First-principles data

- ReCl3 (rhenium chloride) in R-3m: RPBE (remark: it relaxed far from the starting structure) lattice parameter a 10.544 Å, lattice parameter c 26.657 Å [lab value: a = 10.33, c = 20.36 Å (diffraction)]
- ordered In0.2Ga0.2Al0.6P in Cm, Ga_i⁰, 30 atoms per supercell, pure elements as reference: GGA-PBEsol defect formation enthalpy ΔHf 2.75 eV
- CoFeF4 (cobalt iron fluoride) in P2_1/c: r2SCAN+U and HSE06 centre of the most intense infrared absorption band 415 cm-1, band strength A of the most intense IR absorption 328 km/mol, infrared intensity sum 1397 km/mol, maximum polar-mode LO frequency ωLO 539 cm-1
- Rb2EuF6 in P-3m1: r²SCAN average Bader charge of Rb 0.92 e, average Bader charge of Eu 2.42 e, average Bader charge of F -0.71 e
- Y3AlTiS7 (yttrium aluminum titanium sulfide) in P6_3: r²SCAN principal EFG component Vzz at the Ti site -1.83 ×10²¹ V/m², asymmetry parameter η of the Ti EFG tensor 0.87, Ti quadrupolar coupling magnitude 10.9 MHz, highest Ti NQR frequency 2.15 MHz
- Bi2O6Te in P2_1/c, Te_i: HSE (remark: further charges may be stable) trap level Et − Ev (2-/0) 3.52 eV, trap depth Ec − Et (2-/0) 1.40 eV
- EuGa2Sb2O7 in R32: r²SCAN Ga quadrupolar coupling magnitude 2.71 MHz, highest Ga NQR frequency 1.35 MHz, principal EFG component Vzz at the Sb site -33.0 ×10²¹ V/m², asymmetry parameter η of the Sb EFG tensor 0.00, Sb quadrupolar coupling magnitude 433 MHz, highest Sb NQR frequency 130 MHz
- T′-La2CuO4 in I4/mmm, +1.6% biaxial strain in the (100) plane: MS0 calculated bandgap energy 0.00 eV
- CuAlHfS4 (copper aluminum hafnium sulfide) in Imma: r2SCAN + SOC (remark: The undoped crystal's own electrons and holes change the coefficient by 10 μV/K or more up to 10¹⁹ per cm³ at 600 K and up to 10²⁰ at 900 K, and the second set's often at heavier doping and lower temperature too. Those values, of which some even have their sign reversed, hang on the gap, and on giving electrons and holes the same relaxation time. r2SCAN usually makes a gap too narrow. HSE06 gives these bands a gap of 1.08 eV) Seebeck tensor component Scc at 300 K without doping -113 uV/K, Seebeck tensor component Scc at 600 K without doping -7 uV/K, Seebeck tensor component Scc at 900 K without doping 35 uV/K
- KSrVF6 (potassium strontium vanadium fluoride) in P-31c: HSE size of the largest magnetic moment inside any vanadium atomic sphere 1.55 Bohr magnetons
- Mn-Fe-Co-Ga compound MnFeCoGa in I-4m2, (3,3) superlattice: GGA-PBEsol (remark: doubtful) mean atomic volume 11.4 A^3/atom
- BaV6O11 (barium vanadium oxide) in P6_3/mmc, (10-10) slab, outermost layer BaVO2 (out of BaVO4), subsurface O and, on the other side, outermost layer 2 O (out of BaVO4), subsurface 4 V, BaVO4 and O: r²SCAN avg. surface energy γs 1.49 J/m², mean surface stress (fxx + fyy)/2 (tension positive) 1.7 N/m
- Mo-Ni compound MoNi5 in P-62m: r²SCAN magnetic moment 0.12 Bohr magnetons per atom
- AgAsO4Sr in Cmcm: GGA-PBEsol lowest optical phonon frequency at Γ (imaginary shown as negative) 34.74 cm-1, average electronic part of the relative permittivity 3.825, mean long-wavelength refractive index 1.956
- Nb (110)/Ir2Si (001) interface: r2SCAN+rVV10 separation work 5.07 J/m², d_min (film–substrate) 2.54 Å, ΔΦ (Nb relative to Ir2Si) -0.50 eV
- Pd2PtSe3Te3 in R3, isolated sheet, 3 monolayers: r2SCAN+rVV10 cleavage energy 0.70 J/m²
- Mo-Pt compound Mo5Pt4 in I4/mmm: r²SCAN mean atomic volume 15.3 A^3/atom
- Li3AuS2 (lithium gold sulfide) in Ibam, 300 K: r²SCAN κph ∥ a 3.1 W/m·K, b-direction phonon thermal conductivity kph 2.8 W/m·K, κL along c 3.6 W/m·K
- ZnCo2S4 in Fd-3m, temperature: 300: HSE largest eigenvalue of the κl tensor at 300 K (HSE06 + BTE) 30.64 W/m·K, HSE06-BTE average κ_lat at 300 K with no isotope scattering 31.64 W/m·K, 4ph share of the total scattering rate of heat-carrying phonons at 300 K (HSE06 phonon BTE) 4.4 %, MFP below which phonons contribute 50% of κ_lat at 300 K (HSE06, BTE) 217.7 nm, aa component of the lattice thermal conductivity tensor at 300 K (phonon Boltzmann equation, DFT-HSE06) 30.64 W/m·K, phononic thermal conductivity κph parallel to the crystallographic b axis at 300 K from the BTE at the HSE06 level 30.64 W/m·K
- Y-Cd-Cu compound YCdCu in I4mm, in the unit cell of YAgCu: HSE calculated bandgap energy 0.00 eV
- Fe-Ni-Rh compound Fe3Ni2Rh3 in Immm: r²SCAN principal EFG component Vzz at the Ni site 1.97 ×10²¹ V/m², asymmetry parameter η of the Ni EFG tensor 0.04, Ni quadrupolar coupling magnitude 7.72 MHz, highest Ni NQR frequency 3.86 MHz
- Cs4AuH3 in Pmmm: HSE calculated bandgap energy 2.39 eV
- Sr-Pd-Sn compound Sr2PdSn6 in P-3m1: r²SCAN magnetic moment 0.00 Bohr magnetons per atom
- K2Pd3PaS6 in Fmmm: r²SCAN DOS at the Fermi level 0.47 per eV per atom